{"formula": "Ni5V", "sg": "C2/m", "case": "(110)-oriented surface, 12.5 Å thick", "xc": "HISS", "vacuum work function [eV]": 4.73}
{"formula": "Si", "case": "Au migration by the interstitial mechanism, diamond-cubic, charge +1", "xc": "RPA+ on r2SCAN's orbitals", "migration energy for three-dimensional diffusion [eV]": 0.14}
{"formula": "AuPdPtSc", "sg": "I-4m2", "xc": "DFT (r2SCAN)", "C11 [GPa]": 224, "C12 [GPa]": 131, "C13 [GPa]": 144, "C33 [GPa]": 234, "C44 [GPa]": 86.8, "C66 [GPa]": 84.9}
{"formula": "melt-quenched amorphous tin indium tungsten oxide (Sn0.65In0.2W0.15O2.05)", "xc": "r2SCAN+rVV10", "remark": "a learned potential made the glass; this method failed its lab check; its conductivities tend to be low", "kAF (T = 300 K) [W/m·K]": 0.711, "heat diffusivity at 300 K [mm²/s]": 0.303}
{"formula": "ZnSnSb2(100) with a CdTe(100) overlayer, fit 3", "xc": "r2SCAN+rVV10", "interface separation work (W_sep) [J/m^2]": 1.09, "closest approach of atoms across the junction [Å]": 2.67}
{"formula": "MoO8V2", "sg": "Cmm2", "xc": "r2SCAN+rVV10", "formation energy from the elements [eV per atom]": -2.31}
{"formula": "C12H12ClNO2S3", "sg": "P-1", "xc": "r2SCAN+rVV10", "carbon 2p occupation number per atom": 2.8, "mean energy of the filled carbon 2p states measured from the valence band edge [eV]": -5.39, "hydrogen 1s occupation number per atom": 0.6, "mean energy of the filled hydrogen 1s states measured from the valence band edge [eV]": -6.02, "oxygen 2p occupation number per atom": 4.7, "mean energy of the filled oxygen 2p states measured from the valence band edge [eV]": -3.43}
{"formula": "RhSnS3", "sg": "P21/m", "xc": "r2SCAN+rVV10", "imaginary dielectric function ε2 (interband only) at 0.5 eV": 8.4, "imaginary dielectric function ε2 (interband only) at 0.75 eV": 7.0, "imaginary dielectric function ε2 (interband only) at 1 eV": 5.2, "imaginary dielectric function ε2 (interband only) at 1.25 eV": 15, "imaginary dielectric function ε2 (interband only) at 1.5 eV": 21, "imaginary dielectric function ε2 (interband only) at 2 eV": 12}
{"formula": "Au2Bi6Pt", "sg": "P-31m", "xc": "r2SCAN+rVV10", "ρ × λ (worst axis) [×10⁻¹⁶ Ω m²]": 19.1}
{"formula": "SeTeZn2", "sg": "I-42d", "xc": "r2SCAN+rVV10", "C11 [GPa]": 82.2, "C12 [GPa]": 47.8, "C13 [GPa]": 48.1, "C33 [GPa]": 82.3, "C44 [GPa]": 37.8, "C66 [GPa]": 37.1}
{"formula": "B6Er2Ni3", "sg": "Cmmm", "xc": "DFT (r2SCAN)", "erbium 5d density of states at the Fermi energy per eV per erbium atom": 0.42, "nickel 3d density of states at the Fermi energy per eV per nickel atom": 0.51, "boron 2p density of states at the Fermi energy per eV per boron atom": 0.17}
{"formula": "alpha-GaGeTe", "xc": "r2SCAN+rVV10", "√⟨u²⟩ per Cartesian component for Ga at 0 K [Å]": 0.046, "√⟨u²⟩ per Cartesian component for Ge at 0 K [Å]": 0.043, "√⟨u²⟩ per Cartesian component for Te at 0 K [Å]": 0.041}
{"formula": "film of CuGaSe2(110) on CuInS2(110)", "xc": "r2SCAN+rVV10", "valence band offset Ev(CuGaSe2) − Ev(CuInS2) [eV]": 0.16}
{"formula": "NaBiCl4", "sg": "C2/c", "xc": "r2SCAN+rVV10", "bismuth 6s occupation number per atom": 2.0, "mean energy of the filled bismuth 6s states measured from the valence band edge [eV]": -8.67, "bismuth 6p occupation number per atom": 1.8, "chlorine 3p occupation number per atom": 5.5, "mean energy of the filled chlorine 3p states measured from the valence band edge [eV]": -1.52}
{"formula": "K2NaInBr6", "sg": "P21/c", "xc": "r2SCAN+rVV10", "computed lowest direct bandgap [eV]": 3.24}
{"formula": "FrCuFeF6", "sg": "P1", "xc": "r2SCAN+U", "mh* at 8° from [011] [mₑ]": 23}
{"formula": "Ag2CdSe2SiTe2", "sg": "Fmm2", "xc": "HSE06 + SOC", "undoped thermopower at 600 K with ∇T along a [μV/K]": -123, "undoped thermopower at 900 K with ∇T along a [μV/K]": -60, "b-axis Seebeck coefficient αb (undoped, T = 600 K) [μV/K]": -682, "b-axis Seebeck coefficient αb (undoped, T = 900 K) [μV/K]": -485, "undoped thermopower at 600 K with ∇T along c [μV/K]": -730, "undoped thermopower at 900 K with ∇T along c [μV/K]": -504}
{"formula": "Ga2SeS", "sg": "R3m", "case": "+1% biaxial strain in the (0001) plane", "xc": "PBEsol on HSE06 bands + SOC", "electron mobility averaged over all directions at 300 K [cm2/V·s]": 110.5, "mean μe in the strained plane at 300 K [cm2/V·s]": 112.1, "cross-plane electron mobility (normal to the strained plane, 300 K) [cm2/V·s]": 107.4, "directionally averaged hole mobility at 300 K [cm2/V·s]": 86.69, "300 K average hole mobility in the plane of the applied strain [cm2/V·s]": 31.75, "mobility of holes along the normal to the strained plane at T = 300 K [cm2/V·s]": 196.6, "measured": "Ga2SeS (alloy, P63/mmc): electron mobility = 80 cm²/(V s) (1.5e+12 carriers per cm³, 295 K, Hall mobility, Hall effect)"}
{"formula": "Co8Ge", "sg": "I4/mmm", "xc": "DFT (r2SCAN)", "minimum Co–Co interatomic distance [Å]": 2.42, "shortest Co–Ge bond length [Å]": 2.55}
{"formula": "Cr3Nb9S16", "sg": "C2/m", "xc": "DFT (r2SCAN)", "remark": "the magnetic order is undecided", "magnetic moment [μB per atom]": 0.00}
{"formula": "Cr2GaRu3", "sg": "P4/mmm", "xc": "SevenNet-0 (machine-learned potential)", "remark": "without LO-TO splitting", "ω_max(Γ) [cm⁻¹]": 289}
{"formula": "Al2FeMn", "sg": "P4/mmm", "case": "-1% biaxial strain parallel to (100)", "xc": "hybrid DFT (HSE06)", "mean density of states in a window of roughly ±0.2 eV centred on EF [states/eV per atom]": 0.316, "spin polarisation in the vicinity of the Fermi level [%]": -40.80, "max. atomic spin moment ms [Bohr magnetons]": 3.665, "ΔE vs. the undeformed cell [meV/atom]": -14.01, "average in-plane normal stress (+ tensile, − compressive) [GPa]": 0.739}
{"formula": "LaMnInTe3", "sg": "Cmcm", "xc": "DFT (r2SCAN)", "mean atomic spin moment of manganese including its induced spin density [Bohr magnetons]": 4.91}
{"formula": "Hf2N2O", "sg": "P1", "xc": "DFT (r2SCAN)", "computed lowest direct bandgap [eV]": 2.44, "computed SOC-corrected band gap [eV]": 2.29}